Within sX-LDA, Mg2LaNbO6 (C2/m) is found to have a calculated band gap of 4.16 eV.

Within r2SCAN, ZrNbSi2 (Amm2) is found to have a volume of 16.4 Å³ per atom.

A pair made of a Zr-for-In substitution and a Ga-for-In substitution (Zr_In–Ga_In) in bixbyite In2O3 (Ia-3) was studied in HSE06, where its net spin moment (charge +1) equals 0 μB.

Within r2SCAN, alpha-Ta5Si3 (I4/mcm) is found to have a plasma energy of 4.0 eV, a root mean square Fermi speed of 0.55 ×10⁶ m/s, a coupling weighted logarithmic mean phonon energy of 19 meV, a coupling weighted root mean square phonon energy of 23 meV, a lambda times mean square phonon energy of 180 meV² and a phonon energy below which half of lambda lies of 17 meV.

Within r2SCAN, K3PuO4 (Cmmm) is found to have a net magnetic moment of 0.00 μB per atom.

La2PSb (P4/mmm) (on the lattice of La2AsSb) was studied in HSE06, where its lowest optical phonon at the zone centre (negative if imaginary) equals 56.82 cm⁻¹.

Sc3IrO7 (C222_1) was studied in HSE06, where its sizes of the largest moments within atomic spheres (Ir) equals 0.91 μB and its sizes of the largest moments within atomic spheres (O) equals 0.15 μB.

Within r2SCAN, Mg4Ag2Au (R-3m) is found to have a colour CIELAB (L*) of 89, a colour CIELAB (a*) of -1, a colour CIELAB (b*) of 0.00 and a colour CIELAB (C*) of 1.

Y2In3PuTe6 (C2/m) was studied in r2SCAN+rVV10, where its net magnetic moment equals 0.00 μB per atom.

Within r2SCAN+U, SrMnF6 (R-3m) is found to have a mean electron effective mass of 3.70 electron masses.

Within r2SCAN+U, LiBiCu2F8 (I422) is found to have a sizes of spin moments (with spin-orbit coupling, Cu) of 0.79 μB.

h-W2N3 was studied in r2SCAN+rVV10 (remark: has imaginary modes), where its highest phonon frequency equals 713 cm-1.

Within r2SCAN, ordered In0.5Al0.5S (C2/m) is found to have a r2SCAN gap without the coupling of 1.72 eV.

Within LDA, Ti2Sn (P6_3/mmc) is found to have a lowest optical phonon at the zone centre (negative if imaginary) of 75.19 cm⁻¹.

Rb3BrCl6 (Pbam) was studied in r2SCAN+rVV10, where its mean Bader charge (Rb) equals 0.87 e, its mean Bader charge (Br) equals 0.64 e and its mean Bader charge (Cl) equals -0.54 e.

Within HSE06, a Ga-for-Cd substitution (Ga_Cd) in Cs2CdI4 (P2_1/m) (substituted fraction x = 1/4) is found to have a substitution energy of 1.32 eV.

Experimentally, Tl2WO4 (hexagonal) has a density of 7.854 g/cm³. Within HSE06, Tl2WO4 (P-3m1) is found to have a calculated least direct gap of 4.64 eV, a calculated band gap with spin-orbit coupling of 4.24 eV, a density of 7.36 g/cm³ and an energy above competing phases of 8 meV/atom.

Measurements on WSb2O6 (P-1) find a band gap of 2.38 eV (nanostructure, UV-vis absorption edge of a suspension). Within HSE06, WSb2O6 (Aea2) is found to have a calculated band gap of 2.68 eV.

Within r2SCAN + spin-orbit coupling, holes in Nb9O21(PO4) (I-4) is found to have a Seebeck coefficient at 300 K (doping 1e+18 per cm³) of 648 μV/K, a Seebeck coefficient at 300 K (doping 1e+19 per cm³) of 450 μV/K, a Seebeck coefficient at 300 K (doping 1e+20 per cm³) of 256 μV/K and a Seebeck coefficient at 300 K (doping 1e+21 per cm³) of 82 μV/K.

Within r2SCAN+rVV10, Na2CaThSe4 (P2/m) is found to have an energy above hull of 12 meV/atom, a cohesive energy of 4.60 eV/atom, a density of 4.95 g/cm³ and a formation energy with spin-orbit coupling of -1.892 eV/atom.

CaAg4Al8 (I4/mmm) was studied in r2SCAN (remark: metallic, and in good metals electrons carry most of the heat), where its bulk over shear modulus equals 1.76, its longitudinal sound speed equals 5.62 km/s, its transverse sound speed equals 3.19 km/s, its mean sound speed equals 3.55 km/s, its Debye temperature equals 407 K and its minimum lattice thermal conductivity equals 0.99 W/(m K).

Within r2SCAN, a disordered solid solution of CuAl0.233Sc0.767O2 (R-3m) is found to have a volume of 12.0 Å³ per atom.

BaU2O7 (I4/mmm) was studied in r2SCAN+U, where its net magnetic moment equals 0.00 μB per atom.

Within LDA, PbFeO(BO3) (Pnma) is found to have a formation energy of -1.88 eV per atom.

Within r2SCAN+U, Fr2NaCoF6 (C2/m) is found to have an electron density of states mass of 18 m_e, an effective density of conduction states at 300 K of 2e+21 per cm³, a distance to the next conduction band of its spin of 0.12 eV, a hole density of states mass of 20 m_e, an effective density of valence states at 300 K of 2.2e+21 per cm³ and a distance to the next valence band of its spin of 0.00 eV.

Within r2SCAN+rVV10, Dy3InSe2 (P-3m1) is found to have a bulk modulus of 77 GPa.

Within r2SCAN+rVV10 with HSE06 band edges, a Te-on-Sb antisite defect (Te_Sb) in ZnAlSbTe (R3m) is found to have an emission width at 300 K (hole capture at charge -1) of 0.29 eV.

Within r2SCAN+rVV10, La2CoS (Cmcm) is found to have a states at the Fermi level per eV per atom of its element (La 5d) of 0.49, a states at the Fermi level per eV per atom of its element (La 4f) of 0.083, a states at the Fermi level per eV per atom of its element (Co 3d) of 0.30 and a states at the Fermi level per eV per atom of its element (S 3p) of 0.050.

Measurements on AgCd2GaS4 (Pmn21) find an optical gap of 2.15 eV (orthorhombic, 300 K). Within HSE06, wurtz-stannite AgCd2GaS4 is found to have a calculated least direct gap of 2.23 eV.

antimony trisulfide (100) covered by hexagonal yttrium disilicide (10-11) was studied in r2SCAN+rVV10 (remark: this method failed a lab check: work of separation), where its work of separation equals 0.52 J/m².

AlAs3O9 (Cc) was studied in r2SCAN, where its powder d equals 1.12 pm/V, its largest d with pump and harmonic polarised alike equals 1.56 pm/V and its Miller ratio equals 0.145 pm/V.

Within PBEsol, Hf4CO3 (P4/mmm) is found to have a volume of 11.7 Å³ per atom.